First-principles data

AgInOCl2 in Pmmn, No. 59 by HSE06 => theoretical least direct gap 2.52 eV
CrVO4-type gallium orthophosphate by HSE06 => theoretical least direct gap 5.67 eV; vs measured: GaPO4 (P3121): band gap = 7.1 eV
clinopyroxene magnesium metagermanate in C2/c, No. 15 by r2SCAN => theoretical least direct gap 3.59 eV; vs measured: MgGeO3 (Pbca): optical gap = 5.68 eV (polycrystal, 295 K, diffuse reflectance)
Bi2PtO2Br4 in P21/m, No. 11 by HSE06 => theoretical least direct gap 2.16 eV
Nd2O2(O2) in C2/m by HSE06 (remark: 4f levels left out) => theoretical least direct gap 5.56 eV
Cs2MgAs2 in P3121, No. 152 by r2SCAN => theoretical least direct gap 1.27 eV
Mn2MoO4 in C2/m by r²SCAN+U => theoretical least direct gap 1.30 eV
Cs2InAlH6 in Cmcm, No. 63 by HSE06 => theoretical least direct gap 1.38 eV
Ra2CaMoO6 in Fm-3m, No. 225 by HSE06 => theoretical least direct gap 3.58 eV, density 7.48 g/cm³, energy above competing phases -71 meV/atom
Ta3SI7 in P3m1 by r²SCAN+rVV10 => theoretical least direct gap 0.73 eV
rhombohedral BiAlO3 in R3c, No. 161 by HSE06 => theoretical least direct gap 4.22 eV, theoretical band gap with spin-orbit coupling 3.83 eV, density 8.49 g/cm³, energy above competing phases 70 meV/atom; vs measured: density = 8.201 g/cm³ (perovskite, from unit-cell volume)
double perovskite strontium magnesium tungstate in I4/m, No. 87 by HSE06 => theoretical least direct gap 4.58 eV, density 6.45 g/cm³, energy above competing phases -46 meV/atom; vs measured: optical gap = 3.6 eV (onset of absorption, approximate)
Tl2Cu2SnSe4 in Ibam, No. 72 by HSE06 => theoretical least direct gap 0.90 eV
AlSbI6 in C2/m, No. 12 by r²SCAN+D4 => theoretical least direct gap 2.30 eV
LiAgPdI6 in C2/c, No. 15 by HSE06 => theoretical least direct gap 0.53 eV
tetragonal tungsten bronze K2LaNb5O15 in P4/mbm, No. 127 by HSE06 => theoretical least direct gap 3.69 eV